We ran r2SCAN+rVV10 on the Pm-3m CsBr (110)/Pn-3m Cu₂O (110) interface, coincidence cell 2 and found that its work of separation is 0.792 J/m², its shortest distance across is 2.30 Å and its interface dipole is -1.43 eV.
When Mo6GaSb (Pm-3) is calculated with LAK, the formation energy is -0.04 eV per atom.
When orthorhombic Sn₂Ge₃C(100) (Imm2, orthorhombic) (5.8 Å slab) is calculated with r2SCAN, the surface energy is 0.71 J/m².
When Ru2NbAl (P4/mmm) is calculated with r2SCAN, the resistivity times mean free path along worst axis is 38.5 ×10⁻¹⁶ Ω m².
We ran r2SCAN with HSE06 band edges on Mg_Ti in lithium niobate-type magnesium titanate and found that its unpaired electrons (charge +1) is 1, its unpaired electrons (charge 0) is 0.00, its unpaired electrons (charge -1) is 1 and its unpaired electrons (charge -2) is 0.00.
We ran MACE-MPA-0 (machine-learned potential) on rhombohedral CsO₃Cl (R3m, rhombohedral) and found that its volume is 21.7 Å³ per atom. As measured, it has a volume of 19.67 Å³/atom (298 K, diffraction).
We ran PET-OMat-S (machine-learned potential) on monoclinic In₃Zn₂AlPt₃Ba₃ (Cm, monoclinic) and found that its volume is 27.3 Å³ per atom.
We ran r2SCAN on tetragonal CaSr₁₁ (P4/mmm, tetragonal) and found that its magnetic moment is 0.18 μB per atom.
When Ag3AsS4 (Pmn21) is calculated with r2SCAN, the refractive indices for light polarised (along a) is 2.714, the refractive indices for light polarised (along b) is 2.719 and the refractive indices for light polarised (along c) is 2.756.
We ran r2SCAN+U+rVV10 shifted to the HSE06 gap on monoclinic Mn₂NiI₆ (C2/m, monoclinic) and found that its refractive index at long wavelengths is 2.22, its electronic permittivity is 4.93, its refractive index at 589 nm is 2.35, its birefringence at long wavelengths is 0.076, its birefringence at 589 nm is 0.102 and its onset of direct absorption at 1 per μm is 2.57 eV.
When monoclinic TaCa₂K₃O₆ (C2/m, monoclinic) is calculated with r2SCAN, the cohesive energy with spin-orbit coupling is 5.32 eV/atom.
We ran r2SCAN on Zn5Al2S8 (I-4m2) (at 300 K) and found that its frequency below which heat is carried in 100 nm grains (50%) is 63 cm-1 and its frequency below which heat is carried in 100 nm grains (90%) is 111 cm-1.
We ran r2SCAN with HSE06 band edges on P_Ga in orthorhombic Al₄GaP₅ (Imm2, orthorhombic) (growth conditions most conducive to defect formation) and found that its formation energy with Fermi level in mid gap is 1.50 eV.
When monoclinic Rh₄GeAs₃ (Pm, monoclinic) is calculated with r2SCAN, the electrons per atom (filled shells, As 4s) is 1.6, the band centre from the Fermi level (filled shells, As 4s) is -12.22 eV, the electrons per atom (filled shells, As 4p) is 3.3 and the band centre from the Fermi level (filled shells, As 4p) is -4.83 eV.
We ran r2SCAN with HSE06 band edges on PtSn2 on ZnO(000-1) (remark: this method failed its lab check) and found that its electron barrier is 0.58 eV and its hole barrier is 1.92 eV.
When tetragonal Ba2YCu3O6 (P4/mmm) (at 600 K) is calculated with r2SCAN, the cubic forces at classical thermal displacements percent of harmonic is 28, the four phonon percent of heat carrying phonons scattering is 18 and the tunnelling percent of conductivity is 19.
When TlNiSbCl6 (P312) is calculated with r2SCAN+U+rVV10, the volume is 28.7 Å³ per atom.
We ran HSE06 on hexagonal NpCsPo₂ (P6₃/mmc, hexagonal) and found that its computed band gap is 1.62 eV.
We ran r2SCAN+rVV10 with HSE06 band edges on Cl_O in orthorhombic Te₂SO₇ (Pmn2₁, orthorhombic) (4b site (0.24, 0.91, 0.87)) and found that its zero phonon line (hole capture at charge 0) is 3.15 eV, its relaxation energy (hole capture at charge 0) is 1.62 eV, its mean phonon energy (hole capture at charge 0) is 43 meV, its lower bound on the Huang Rhys factor (hole capture at charge 0) is 37.9, its classical barrier to nonradiative capture (hole capture at charge 0) is 0.36 eV and its emission peak if radiative (hole capture at charge 0) is 1.53 eV.
We ran r2SCAN on tetragonal Zn₂PtBaSi (I4mm, tetragonal) and found that its density is 7.920 g/cm³, its mean distance to the nearest neighbour is 2.676 Å, its lattice constant a is 4.453 Å, its lattice constant c is 10.39 Å and its mean distance from the Si site to its 5 nearest neighbours is 2.559 Å.
We ran r2SCAN on tetragonal ScInAs₂O₈ (I-4m2, tetragonal) and found that its rms displacement along one axis at 298 K (Sc) is 0.067 Å, its rms displacement along one axis at 298 K (In) is 0.065 Å, its rms displacement along one axis at 298 K (As) is 0.061 Å and its rms displacement along one axis at 298 K (O) is 0.089 Å.
When Tl5AcS4 (C2/m) is calculated with r2SCAN+rVV10, the electrons per atom (filled shells, Tl 6s) is 1.7, the band centre from the valence band top (filled shells, Tl 6s) is -4.76 eV, the electrons per atom (filled shells, Tl 6p) is 1.1, the electrons per atom (filled shells, Ac 6d) is 1.8, the electrons per atom (filled shells, Ac 5f) is 0.5 and the band centre from the valence band top (filled shells, Ac 5f) is -2.86 eV.
When tetragonal CmOBr (P4/nmm, tetragonal) is calculated with r2SCAN+rVV10, the volume is 20.4 Å³ per atom.
We ran r2SCAN+rVV10 on orthorhombic AgCsBr₂ (Cmcm, orthorhombic) (remark: without LO-TO splitting) and found that its highest zone-center phonon is 156 cm⁻¹.
When holes in pyrite-type GeN2 (Pa-3) is calculated with HSE06 + SOC, the Seebeck coefficient at 600 K (doping 1e+18 per cm³) is 666 μV/K, the Seebeck coefficient at 600 K (doping 1e+19 per cm³) is 468 μV/K, the Seebeck coefficient at 600 K (doping 1e+20 per cm³) is 272 μV/K and the Seebeck coefficient at 600 K (doping 1e+21 per cm³) is 100 μV/K.
When Sn vacancy in TiSn7O16 (Immm) (site 4i at 0 0 0.25, in the growth that favours it most) is calculated with r2SCAN with HSE06 band edges, the formation energy with Fermi level at valence band top (charge 0) is 8.20 eV, the formation energy with Fermi level at valence band top (charge -1) is 9.99 eV and the formation energy with Fermi level at valence band top (charge -3) is 13.38 eV.
We ran r2SCAN+rVV10 on tetragonal PCl₆I (P-42₁m, tetragonal) and found that its electron effective mass is 2.60 electron masses.
We ran r2SCAN with HSE06's shift on amorphous Ta₀.₅₇Ti₀.₃₃Si₀.₁O₂.₂₈₅ (remark: a learned potential made the glass) and found that its computed Tauc gap is 4.443 eV and its refractive index at 633 nm is 2.089.
When orthorhombic Zn₃HgS₂Se₂ (Pmm2, orthorhombic) is calculated with r2SCAN, the hole mass (harmonic mean over directions) is 0.300 m_e.
We ran r2SCAN on LiLaCd2O4 (Cmcm) and found that its electron mass (along c) is 0.28 m_e, its electron mass (along a) is 0.30 m_e and its electron mass (along b) is 0.41 m_e.
We ran r2SCAN on monoclinic GaZn₃Mg₂ (Cm, monoclinic) and found that its colour CIELAB (L*) is 88, its colour CIELAB (a*) is -4, its colour CIELAB (b*) is -4 and its colour CIELAB (C*) is 6.
When orthorhombic Cu₅Pd₆Se (Immm, orthorhombic) is calculated with r2SCAN, the mean Bader basin volume (Pd) is 15.5 Å³, the mean Bader basin volume (Cu) is 11.2 Å³ and the mean Bader basin volume (Se) is 15.2 Å³.